Simulation summary

WTe2 in P-6m2 by r2SCAN+rVV10 => vib. entropy (50 K) 14.4 J/(mol K), vib. entropy (100 K) 41.4 J/(mol K), vib. entropy (200 K) 83.7 J/(mol K), vib. entropy (298 K) 111.6 J/(mol K), vib. entropy (600 K) 162.6 J/(mol K), vib. entropy (1000 K) 200.4 J/(mol K) [lab value: WTe2 (Pmn21): standard entropy 132.7 J/(mol K) (298.15 K, adiabatic calorimetry)]
AgAu5Ca4 in P4/mmm by r²SCAN => ΔE_hull 55 meV atom⁻¹, crystal binding energy relative to isolated atoms 3.53 eV/atom, Fermi-level density of states 0.46 per eV per atom, unrenormalised electronic heat capacity coefficient 10.9 mJ/(mol K²), ρ 9.36 g/cm³, ΔE_f with SOC -0.692 eV/atom
La5Pt2Sb in I4/mcm by r²SCAN => ΔE_hull 27 meV atom⁻¹, crystal binding energy relative to isolated atoms 5.25 eV/atom, Fermi-level density of states 0.84 per eV per atom, unrenormalised electronic heat capacity coefficient 15.92 mJ/(mol K²), ρ 8.38 g/cm³, ΔE_f with SOC -1.046 eV/atom
Al2Pt2RhSnY3 in Amm2 by r²SCAN => ΔE_hull 51 meV atom⁻¹, crystal binding energy relative to isolated atoms 5.52 eV/atom, Fermi-level density of states 0.76 per eV per atom, unrenormalised electronic heat capacity coefficient 16.20 mJ/(mol K²), ρ 8.52 g/cm³, ΔE_f with SOC -1.113 eV/atom
InNaTe2 in I4/mcm by r2SCAN+rVV10 => molar heat capacity at constant volume at 50 K 57.2 J/(mol K), molar heat capacity at constant volume at 100 K 83.6 J/(mol K), molar heat capacity at constant volume at 200 K 95.2 J/(mol K), molar heat capacity at constant volume at 298 K 97.6 J/(mol K), molar heat capacity at constant volume at 600 K 99.2 J/(mol K), molar heat capacity at constant volume at 1000 K 99.6 J/(mol K)
CoPt6Ti in P4/mmm by r²SCAN => ΔE_hull 0.0 meV atom⁻¹, crystal binding energy relative to isolated atoms 5.98 eV/atom, Fermi-level density of states 0.72 per eV per atom, unrenormalised electronic heat capacity coefficient 13.60 mJ/(mol K²), ρ 17.93 g/cm³, ΔE_f with SOC -0.525 eV/atom
MgO12Sb3Sr4 in Im-3m by r²SCAN => ΔE_hull 75 meV atom⁻¹, crystal binding energy relative to isolated atoms 4.94 eV/atom, Fermi-level density of states 0.07 per eV per atom, unrenormalised electronic heat capacity coefficient 3.4 mJ/(mol K²), ρ 5.83 g/cm³, ΔE_f with SOC -2.403 eV/atom
RhRu3 in Pm-3m by r²SCAN => direction-averaged CLTE at 300 K 7.952 ppm/K, mode-averaged Grüneisen parameter at T = 300 K 2.619, heat capacity C_p at 300 K 98.72 J/(mol K), standard entropy at 298.15 K 125.40 J/(mol K)
V2PtGa in P4/mmm by r²SCAN => ΔE_hull 18 meV atom⁻¹, crystal binding energy relative to isolated atoms 4.99 eV/atom, Fermi-level density of states 0.75 per eV per atom, unrenormalised electronic heat capacity coefficient 7.04 mJ/(mol K²), ρ 10.64 g/cm³, ΔE_f with SOC -0.519 eV/atom
AsHfNi6 in P4/mmm by PBEsol+DMFT => linear specific heat coefficient γ 11.496 mJ/(mol K²)
Rh2Sc3Sn in P4/mmm by r²SCAN => ΔE_hull 63 meV atom⁻¹, crystal binding energy relative to isolated atoms 5.26 eV/atom, Fermi-level density of states 0.38 per eV per atom, unrenormalised electronic heat capacity coefficient 5.40 mJ/(mol K²), ρ 6.81 g/cm³, ΔE_f with SOC -0.890 eV/atom
potassium hexafluoroiridate(IV) (K2IrF6) in P-3m1 by r²SCAN => vib. entropy (50 K) 36.0 J/(mol K), vib. entropy (100 K) 99.0 J/(mol K), vib. entropy (200 K) 202.5 J/(mol K), vib. entropy (298 K) 276.3 J/(mol K), vib. entropy (600 K) 422.1 J/(mol K), vib. entropy (1000 K) 533.7 J/(mol K)
Ir18Ni8Sn in Immm by r2SCAN, harmonic => ratio of upper to lower edge energy of the lowest-energy phonon gap with the r2SCAN meta-GGA (taken as 1 if gapless) 1.06, zero-point energy (ZPE) calculated with r2SCAN 29.0 meV atom⁻¹, r2SCAN phonon entropy S_ph(298 K) 915 J/(mol K)
ZrVTe4 in P2/m, sheet, 1 layer by PBEsol+DMFT => linear specific heat coefficient γ 43.716 mJ/(mol K²)
Ni2PdS4 in Cmmm, at 3 GPa by PBEsol+DMFT => linear specific heat coefficient γ 11.830 mJ/(mol K²)
L21 Ru2SiV, at 2.5 GPa by PBEsol+DMFT (remark: not the ground state) => linear specific heat coefficient γ 14.756 mJ/(mol K²)
FeLi7N4 in P21/m by r²SCAN => ΔE_hull 0.0 meV atom⁻¹, crystal binding energy relative to isolated atoms 3.42 eV/atom, Fermi-level density of states 0.17 per eV per atom, unrenormalised electronic heat capacity coefficient 4.9 mJ/(mol K²), ρ 2.48 g/cm³
Lu3Ru2In in P4/mmm by PBEsol+DMFT => linear specific heat coefficient γ 8.274 mJ/(mol K²)
Pb3SeTe2 in P-3m1 by r²SCAN => standard entropy at 298.15 K 327.72 J/(mol K)
NiPd2 in I4/mmm, (001) face, 16.3 Å film by PBEsol+DMFT => linear specific heat coefficient γ 36.18 mJ/(mol K²)
Sc5Si3 in I4/mcm by r²SCAN => ΔE_hull 52 meV atom⁻¹, crystal binding energy relative to isolated atoms 5.03 eV/atom, Fermi-level density of states 0.74 per eV per atom, unrenormalised electronic heat capacity coefficient 13.92 mJ/(mol K²), ρ 3.34 g/cm³ [lab value: Sc5Si3 (P63/mcm): density 3.299 g/cm³ (X-ray)]
Ba2Ga4Ge3Sn in P-4m2 by r²SCAN => ΔE_hull 92 meV atom⁻¹, crystal binding energy relative to isolated atoms 3.42 eV/atom, Fermi-level density of states 0.32 per eV per atom, unrenormalised electronic heat capacity coefficient 7.7 mJ/(mol K²), ρ 6.13 g/cm³, ΔE_f with SOC -0.392 eV/atom
AlFe2 in Cmcm by r²SCAN => ΔE_hull 44 meV atom⁻¹, crystal binding energy relative to isolated atoms 4.49 eV/atom, Fermi-level density of states 0.45 per eV per atom, unrenormalised electronic heat capacity coefficient 3.18 mJ/(mol K²), ρ 6.18 g/cm³
As3Co4Sb in Pm by r²SCAN => ΔE_hull 80 meV atom⁻¹, crystal binding energy relative to isolated atoms 3.86 eV/atom, Fermi-level density of states 0.48 per eV per atom, unrenormalised electronic heat capacity coefficient 9.12 mJ/(mol K²), ρ 8.42 g/cm³, ΔE_f with SOC -0.103 eV/atom